{"compound": "HfV2Co", "space_group": "Pmma", "method": "r2SCAN meta-GGA", "remark": "the magnetic order is undecided", "largest local moment [μ_B]": 1.36, "magnetisation μ0M [T]": 0.00, "abs(P(EF)) [%]": 0.00, "energy gain of the FM state over the most stable alternative spin configuration [meV per magnetic atom]": -1}
{"compound": "tetragonal GaAg2Y3", "space_group": "No. 123", "method": "PET-OMat-S (machine-learned potential)", "remark": "without LO-TO splitting", "top zone-centre optical mode [cm-1]": 148}
{"compound": "TaSi2–Ge (110) interface", "method": "r2SCAN meta-GGA", "interfacial energy γ [J/m²]": 1.34}
{"compound": "ScPd2Au", "space_group": "P4/mmm", "method": "HSE06 hybrid DFT", "softest optical mode frequency at q = 0 (negative if unstable) [cm-1]": 120.4}
{"compound": "Ge-Te-Se glass (36 at.% Te and 17 at.% Se, balance Ge)", "method": "r2SCAN with HSE06's shift", "remark": "a learned potential made the glass", "refractive index (1550 nm)": 4.325}
{"compound": "monoclinic CoCuBr4", "space_group": "No. 10", "method": "HSE06 hybrid DFT", "calculated Eg [eV]": 1.2}
{"compound": "trigonal PtTiTe4", "space_group": "No. 164", "method": "vdW-DF2", "density of states N(E) averaged over approximately EF ± 0.2 eV [states/eV per atom]": 0.557}
{"compound": "monoclinic AlBiO3", "space_group": "No. 8", "method": "HSE06 hybrid DFT", "calculated Eg [eV]": 3.2}
{"compound": "C10H10O4S2", "space_group": "P-1", "experimental value": "volume = 10.29 Å³/atom (296 K, diffraction)", "method": "r2SCAN+rVV10", "cell volume per atom [Å³/atom]": 10}
{"compound": "rhombohedral RhTe6Br3", "space_group": "No. 167", "system": "(10-10)-oriented surface, terminated by Br over Te, Te, Te and RhBr", "method": "r2SCAN+rVV10", "displacement of surface bromine atoms away from the middle of the slab [Å]": 0.00}
{"compound": "hexagonal Cu9Mn3La2P7", "space_group": "No. 174", "method": "r2SCAN meta-GGA", "La 5d PDOS at EF (states/eV/La atom)": 0.086, "La 4f PDOS at EF (states/eV/La atom)": 0.025, "Mn 3d PDOS at EF (states/eV/Mn atom)": 0.11, "Cu 3d PDOS at EF (states/eV/Cu atom)": 0.030, "P 3p PDOS at EF (states/eV/P atom)": 0.079}
{"compound": "MoFeP", "space_group": "P4/nmm", "method": "r2SCAN meta-GGA", "incompressibility [GPa]": 272}
{"compound": "hexagonal SnAg3", "space_group": "No. 194", "system": "(10-10)-oriented surface, slab thickness = 10.3 Å", "method": "MACE-MPA-0 (machine-learned potential)", "γ_surf [J/m²]": 0.5}
{"compound": "amorphous hafnium silicon oxynitride (Hf0.73Si0.27O0.839N0.774)", "method": "r2SCAN+rVV10", "remark": "a learned potential made the glass", "Cahill-Pohl lower limit to the thermal conductivity at 300 K [W m⁻¹ K⁻¹]": 0.95, "high-T Cahill-Watson-Pohl minimum thermal conductivity [W m⁻¹ K⁻¹]": 1.1, "longitudinal sound velocity vl [km s⁻¹]": 5.03, "vT [km s⁻¹]": 2.62}
{"compound": "hexagonal Al6Pd4Ca", "space_group": "No. 187", "method": "r2SCAN meta-GGA", "4d-projected electron count per Pd site in the occupied bands": 9.4, "DOS-weighted average of E − EF over occupied Pd 4d states [eV]": -3.96, "3p-projected electron count per Al site in the occupied bands": 2.2, "DOS-weighted average of E − EF over occupied Al 3p states [eV]": -3.55}
{"compound": "hexagonal Bi2Ta3S6", "space_group": "No. 193", "system": "neutral He in an interstitial position (He_i), 44-atom cell, chemical potentials of the pure elements", "method": "DFT (PBEsol)", "E_form [eV]": 0.3}
{"compound": "cubic Ga8As7P", "space_group": "No. 216", "method": "r2SCAN meta-GGA", "hole Fröhlich mass [m_e]": 0.37, "me* (Fröhlich model) [m_e]": 0.063}
{"compound": "SnNb(PO4)2", "space_group": "C2/m", "method": "r2SCAN meta-GGA", "mean atoms-in-molecules (AIM) charge on Sn [e]": 1.61, "mean atoms-in-molecules (AIM) charge on Nb [e]": 2.62, "mean atoms-in-molecules (AIM) charge on P [e]": 3.88, "mean atoms-in-molecules (AIM) charge on O [e]": -1.50}
{"compound": "monoclinic GaInS2", "space_group": "No. 15", "method": "HSE06 hybrid DFT", "calculated Eg [eV]": 0.9}
{"compound": "trigonal NiSrSO6", "space_group": "No. 149", "system": "-0.5% (0001) biaxial strain", "method": "HSE06+BSE", "lowest bright exciton energy [eV]": 2.377}
{"compound": "Ca2SiS8O28", "space_group": "P21/c", "method": "r2SCAN + SOC", "valence-band spin splitting [meV]": 0.00, "valence-band spin-splitting coefficient α [eV Å]": 0.00, "conduction-band spin splitting Δc [meV]": 0.00, "CB spin-splitting coefficient α [eV Å]": 0.00}
{"compound": "tetragonal Ag2LiPO4", "space_group": "No. 82", "method": "r2SCAN meta-GGA", "cell volume per atom [Å³/atom]": 12}
{"compound": "β-Tl2TeO3", "method": "r2SCAN+rVV10 with HSE06 band edges", "n-type doping limit below the CBM [eV]": 0.67}
{"compound": "amorphous tin-oxygen (33.3 at.% Sn and 66.7 at.% O)", "system": "vacant Sn site (Va_Sn)", "method": "HSE06 hybrid DFT", "remark": "this method missed its lab check; a learned potential made the glass; only 3 of 6 sites gave a value", "σ of the vertical level E − EV over sites, q = -4 → -3 [eV]": 0.22}
{"compound": "Li2PuGeSe4", "space_group": "P2/m", "method": "r2SCAN meta-GGA", "electron density-of-states effective mass [m_e]": 11, "effective conduction band density of states (300 K) [per cm³]": 9e+20, "energy separation to the next conduction band of the same spin [eV]": 0.00, "hole effective mass mh* [m_e]": 0.88, "hole density-of-states effective mass [m_e]": 3.1, "effective DOS Nv (T = 300 K) [per cm³]": 1.3e+20}
{"compound": "monoclinic In6Se7", "space_group": "No. 11", "system": "mobile holes (h⁺)", "method": "r2SCAN + SOC", "remark": "The undoped crystal's own electrons and holes change the coefficient by 10 μV/K or more up to 10¹⁹ per cm³ at 300 K, up to 10¹⁹ at 600 K and up to 10²⁰ at 900 K, and the second set's often at heavier doping and lower temperature too. Those values, of which some even have their sign reversed, hang on the gap, and on giving electrons and holes the same relaxation time. r2SCAN usually makes a gap too narrow. HSE06 gives these bands a gap of 0.30 eV", "Seebeck coefficient at 900 K and a carrier concentration of 1e+18 cm⁻³ [μV/K]": -63, "Seebeck coefficient at 900 K and a carrier concentration of 1e+19 cm⁻³ [μV/K]": -28, "Seebeck coefficient at 900 K and a carrier concentration of 1e+20 cm⁻³ [μV/K]": 118, "Seebeck coefficient at 900 K and a carrier concentration of 1e+21 cm⁻³ [μV/K]": 57}
{"compound": "PON", "space_group": "Cc", "method": "r2SCAN meta-GGA", "cell volume per atom [Å³/atom]": 13}
{"compound": "rhombohedral Ga4Rh2NiLa", "space_group": "No. 166", "method": "r2SCAN meta-GGA", "bandwidth of hyperbolic dispersion [eV]": 0.00, "interband ε2 averaged over 800–2500 nm": 36}
{"compound": "triclinic Cu5O10P2", "space_group": "No. 2", "method": "r2SCAN meta-GGA", "electron effective mass [m_e]": 12.00}
{"compound": "monoclinic Ga2Cu2S3Se", "space_group": "No. 8", "method": "r2SCAN+rVV10", "E_form [eV/atom]": -0.5}
{"compound": "rhombohedral ZrNF", "space_group": "No. 166", "method": "r2SCAN meta-GGA", "mean atoms-in-molecules (AIM) charge on Zr [e]": 2.51, "mean atoms-in-molecules (AIM) charge on N [e]": -1.67, "mean atoms-in-molecules (AIM) charge on F [e]": -0.83}
{"compound": "rhombohedral Pu3PrNa4S8", "space_group": "No. 166", "method": "r2SCAN shifted to the HSE06 gap", "remark": "4f levels left out", "calculated absorption threshold measured from the band-gap energy [eV]": 0.02, "absorption threshold for vertical transitions at α = 10 μm⁻¹ [eV]": 2.76, "589 nm absorption coefficient due to k-conserving transitions [per μm]": 0.00, "ideal solar conversion efficiency of a 0.5 micron thick PV cell without phonon-assisted absorption [%]": 15.3}